DFT results

* HfTiSe4(110) surface (Imma), 10.3 Å film: r²SCAN mean distance to the nearest neighbour 2.508 Å, distance between the film's outermost nuclei 8.419 Å, shortest distance between two atoms 2.424 Å
* BiMg2O2(AsO4) (Cmcm): r²SCAN field gradient Vzz (Bi) -39.1 ×10²¹ V/m², field gradient's asymmetry (Bi) 0.24, quadrupole coupling size (Bi) 399 MHz, highest NQR line (Bi) 66.1 MHz, field gradient Vzz (Mg) 1.33 ×10²¹ V/m², field gradient's asymmetry (Mg) 0.48
* YCu3Al2 (P6/mmm): r²SCAN interband ε2 (0.5 eV) 68, interband ε2 (0.75 eV) 33, interband ε2 (1 eV) 23, interband ε2 (1.25 eV) 18, interband ε2 (1.5 eV) 13, interband ε2 (2 eV) 9.0
* La2Ir4CuSi3 (P-4m2): r²SCAN absorption of a small sphere in water (400 to 700 nm) 15 μm²/μm³, absorption of a small sphere in water (700 to 1350 nm) 4.5 μm²/μm³
* LiIrGe (P4/nmm): r²SCAN electrons per atom (filled shells, Ir 5d) 8.2, band centre from the Fermi level (filled shells, Ir 5d) -2.75 eV, electrons per atom (filled shells, Ge 4s) 1.5, band centre from the Fermi level (filled shells, Ge 4s) -8.50 eV, electrons per atom (filled shells, Ge 4p) 2.9, band centre from the Fermi level (filled shells, Ge 4p) -3.17 eV
* Ta4Rh5Zn (P4/mmm): r²SCAN colour CIELAB (L*) 80, colour CIELAB (a*) -2, colour CIELAB (b*) 2, colour CIELAB (C*) 3
* HgZn2S3 (Fdd2): r²SCAN strongest infrared line 239 cm-1, strongest infrared line's intensity 510 km/mol, total infrared intensity 1837 km/mol, highest polar longitudinal frequency 338 cm-1
* In2VTe4 (P-3m1): r²SCAN+rVV10 mean phonon frequency (In) 116 cm-1, mean phonon frequency (V) 184 cm-1, mean phonon frequency (Te) 105 cm-1
* Rh5Zn4Ga (P4/mmm): r²SCAN states at the Fermi level per eV per atom of its element (Rh 4d) 0.57, states at the Fermi level per eV per atom of its element (Zn 3d) 0.020, states at the Fermi level per eV per atom of its element (Ga 4s) 0.017, states at the Fermi level per eV per atom of its element (Ga 4p) 0.14
* Tl2Ni(CN)4 (P21/c): r²SCAN elastic constant (C11) 27.6 GPa, elastic constant (C12) 13.0 GPa, elastic constant (C13) 18.6 GPa, elastic constant (C22) 27.8 GPa, elastic constant (C23) 8.9 GPa, elastic constant (C33) 53.2 GPa
* Pd(111) on O-ended PtCoO2(0001) (delafossite structure): r²SCAN+rVV10 work of separation 2.77 J/m², work of adhesion (at most twice the metal's surface energy) 2.77 J/m², contact angle 62 degrees, spacing 2.05 Å
* Ag3Au13 (Amm2): r²SCAN mean Bader charge (Ag) 0.28 e, mean Bader charge (Au) -0.06 e
* Tl3TaSeS3 (R3m): r²SCAN+rVV10 energy above hull 0.0 meV/atom, cohesive energy 4.18 eV/atom, density 7.02 g/cm³, formation energy with spin-orbit coupling -0.706 eV/atom
* Hf2PtAl3 (P63/mmc): r²SCAN sizes of spin moments (with spin-orbit coupling, Hf) 0.18 μB
* C5H11KO8S (P21): r²SCAN and r²SCAN+rVV10 electronic permittivity 2.52, ionic permittivity 1.98, refractive index 1.59, birefringence 0.028, reflectance below the gap 0.051, electronic polarisability 17.8 Å³ per formula unit
* Cu2InGaO4 (P-3m1), In vacancy, in the growth that favours it most: r²SCAN with HSE06 band edges (remark: further charges may be stable) formation energy with Fermi level at valence band top (charge -2) 5.28 eV, formation energy with Fermi level at valence band top (charge -3) 6.42 eV
* Ni2FePdO6 (R3): r²SCAN+U log moment slope with log volume 0.48, hydrostatic bulk modulus 197 GPa
* Sr2YOsO6 (P4/mnc): r²SCAN energy of formation -2.7 eV/atom
* BaSr3O4 (Cmmm), missing Ba atom (V_Ba): r²SCAN with HSE06 band edges (remark: further charges may be stable) transition level above valence band (-1/-2) 1.11 eV, transition level below conduction band (-1/-2) 3.05 eV
* SrNb2O6 (P21/c), holes: r²SCAN + SOC (remark: The holes are so heavy that they may hop rather than move in bands, which the calculation assumes) Seebeck coefficient at 900 K (doping 1e+18 per cm³) 856 μV/K, Seebeck coefficient at 900 K (doping 1e+19 per cm³) 658 μV/K, Seebeck coefficient at 900 K (doping 1e+20 per cm³) 460 μV/K, Seebeck coefficient at 900 K (doping 1e+21 per cm³) 261 μV/K
* ZrO2 (Pbca): HSE06 theoretical band gap 5.4 eV; vs experiment: ZrO2 (P21/c): band gap 5.5 eV
* Zr2NiRuBi2 (I-42d): r²SCAN bulk over shear modulus 2.09, longitudinal sound speed 4.57 km/s, transverse sound speed 2.47 km/s, mean sound speed 2.75 km/s, Debye temperature 296 K, minimum lattice thermal conductivity 0.69 W/(m K)
* C16H14N4O5 (P-1): r²SCAN+rVV10 theoretical least direct gap 2.77 eV
* Ca3La2UP6 (C2/m): r²SCAN+rVV10 volume 25 Å³/atom